Computed values

formula & symmetry & system & theory & remark & result \\
\hline
Rb2LaBiS4 & P2/m, No. 10 & neutral bismuth antisite on the lanthanum site, 32-atom cell & LDA & - & computed widest DOS gap near the Fermi level EF 1.767 eV; computed energy of the lowest unoccupied state relative to the highest occupied state 1.767 eV \\
C26H32Cl2N4NiO2 & P-1, No. 2 & - & r²SCAN+rVV10 & - & saturation magnetic polarisation Js 0.039 T \\
Co7Ge (010) & Pmm2, No. 25 & - & r2SCAN & - & surface formation energy 1.94 J m-2 \\
Ca3CuGa3Si2 & P-62m, No. 189 & - & r2SCAN & - & modulus of the copper nuclear quadrupole coupling e²Qq/h 4.51 MHz; highest NQR transition frequency for Cu 2.25 MHz; electric field gradient Vzz at Ga -4.52 ×10²¹ V/m²; asymmetry parameter of the electric field gradient at Ga 0.15; modulus of the gallium nuclear quadrupole coupling e²Qq/h 18.7 MHz; highest NQR transition frequency for Ga 9.37 MHz \\
NbV5C3 & C2/m & - & r2SCAN & - & orbital-resolved DOS at EF for Nb 4d (eV⁻¹ per Nb atom) 0.53; orbital-resolved DOS at EF for V 3d (eV⁻¹ per V atom) 0.99; orbital-resolved DOS at EF for C 2p (eV⁻¹ per C atom) 0.062 \\
KGdMgTe3 & Cmcm & - & HSE06 & - & computed smallest direct gap 2.40 eV; computed Eg (with SOC) 1.99 eV \\
NaInF4 & P31 & - & r2SCAN & - & shear modulus μ 29.4 GPa; modulus of elasticity 75.2 GPa; Poisson's ratio σ 0.28; D_calc 4.54 g/cc; bulk modulus 57.0 GPa; universal elastic anisotropy (AU) 0.07 \\
CoPd7Si8 & P-1, No. 2 & - & r2SCAN & - & D_calc 7.44 g/cc; formation energy ΔEcp relative to the most competing phases 35 meV atom⁻¹; atomisation energy per atom 4.91 eV/atom; density of states at the Fermi level 0.24 per eV per atom \\
Lu2OF4 & Pmc21, No. 26 & - & an estimate of Ce³⁺'s light (r²SCAN+U ΔSCF and a learned potential's force constants, scaled to measurement) & - & estimated Ce³⁺ 5d→4f emission energy 3.76 eV \\
CaPdTeO6 & P-31c, No. 163 & - & r2SCAN & - & electric field gradient Vzz at O -13.2 ×10²¹ V/m²; asymmetry parameter of the electric field gradient at O 0.58; modulus of the oxygen nuclear quadrupole coupling e²Qq/h 8.14 MHz; highest NQR transition frequency for O 2.31 MHz \\
Y2RuAu & P4/mmm, No. 123 & - & r2SCAN & - & computed Eg (with SOC) 0.00 eV \\
Ta5Ge & Cmmm, No. 65 & - & r2SCAN & - & formation energy -0.12 eV/atom \\
PbHf(BO3)2 & R-3, No. 148 & temperature: 300, mass of: Pb, mass: 87.6 & Boltzmann equation in the hybrid HSE06, with Pb's mass set to 87.6 & - & average κL at 300 K (HSE06 BTE, one element's mass modified) 2.44 W m-1 K-1; lattice thermal conductivity along the most conductive direction at 300 K from the Boltzmann transport equation (HSE06, atomic mass of one element changed) 2.80 W m-1 K-1; phonon thermal conductivity κph in the lowest-κ direction at 300 K, from the Boltzmann equation with the HSE06 hybrid functional and a modified mass for one element 1.73 W m-1 K-1; lattice thermal conductivity anisotropy ratio κ_max/κ_min at 300 K (BTE, HSE06, one element's mass changed) 1.62; average isotopically pure lattice thermal conductivity at 300 K (BTE, HSE06, atomic mass of one element changed) 2.50 W m-1 K-1; average phonon linewidth-to-frequency ratio at 300 K from the HSE06 Boltzmann transport equation with the mass of one element altered 3.76 % \\
Al3Sc(111) on AlF3(11−20) (rhombohedral trifluoride structure) & - & - & r²SCAN+rVV10 & - & interfacial distance 2.05 Å \\
petedunnite (CaZnSi2O6) & C2/c & Ca vacancy & r²SCAN with HSE06 band edges & further charges may be stable & zero-phonon line (ZPL) for electron capture at q = -1 4.31 eV; reorganization energy for electron capture by the q = -1 defect 1.46 eV; avg. phonon energy (e⁻ capture at q = -1) 79 meV; lower-bound estimate of the Huang–Rhys parameter S for electron trapping in charge state -1 18.6; classical electron capture barrier for charge state -1 1.39 eV; PL peak position for radiative electron capture by the -1 charge state 2.85 eV \\
Nd3CuSnS7 & P63 & (10-10) surface, ending in S over S and Nd & r2SCAN & 4f levels left out & isotropic surface stress f (tensile positive) 1.0 N/m \\